How well do first-principles methods describe α-B2O3 (P3121)?

### Formation energy
| source | value | notes |
|---|---|---|
| HSEsol | -2.529 eV/atom | calculated |
| MACE-MPA-0+D3(BJ) (machine-learned potential) | -2.559 eV/atom | calculated |
| r2SCAN+rVV10 | -2.578 eV/atom | calculated |
| r2SCAN0 | -2.596 eV/atom | calculated |
| r2SCAN meta-GGA | -2.544 eV/atom | calculated |
| r2SCAN+U | -2.632 eV/atom | calculated |
| HSE06 hybrid DFT | -2.47 eV/atom | calculated |
| the RPA on formation and cohesion (on r2SCAN's orbitals) | -2.58 eV/atom | calculated |
| r2SCANh | -2.566 eV/atom | calculated |
| PBE0 | -2.469 eV/atom | calculated |
| GGA-PBEsol | -2.45 eV/atom | calculated |
| DFT-LDA | -2.693 eV/atom | calculated |
| expt. | -302 kcal/mol, or -2.62 eV/atom | formation enthalpy, α, hexagonal, 298 K |
| expt. | -1272.8 kJ/mol, or -2.6383 eV/atom | formation enthalpy, hexagonal, 298 K |
| expt. | -1273.5 kJ/mol, or -2.6398 eV/atom | formation enthalpy, hexagonal, 298 K |

### Heat capacity at 300 K
| source | value | notes |
|---|---|---|
| a learned potential, quasi-harmonic to first order, at constant pressure, on a structure that the potential relaxed and DFT didn't | 62 J/(K mol B2O3) | calculated |
| a learned potential, quasi-harmonic to first order, at constant pressure, without any electrons' part, on a structure that the potential relaxed and DFT didn't | 62 J/(K mol B2O3) | calculated |
| r2SCAN, quasi-harmonic to first order, at constant pressure, with the electrons' part, if any | 62.5 J/(K mol B2O3) | calculated |
| expt. | 62.93 J/(mol K) | heat capacity, α (hexagonal), single crystal |
| expt. | 62.8 J/(mol K) | heat capacity, 298.15 K, evaluated compilation |

### Lattice constant c
| source | value | notes |
|---|---|---|
| r2SCAN meta-GGA | 8.355 Å | calculated |
| GGA-PBEsol | 8.34 Å | calculated |
| expt. | 8.32 Å | hexagonal |
| expt. | 8.34 Å | diffraction |
| expt. | 8.34 Å | - |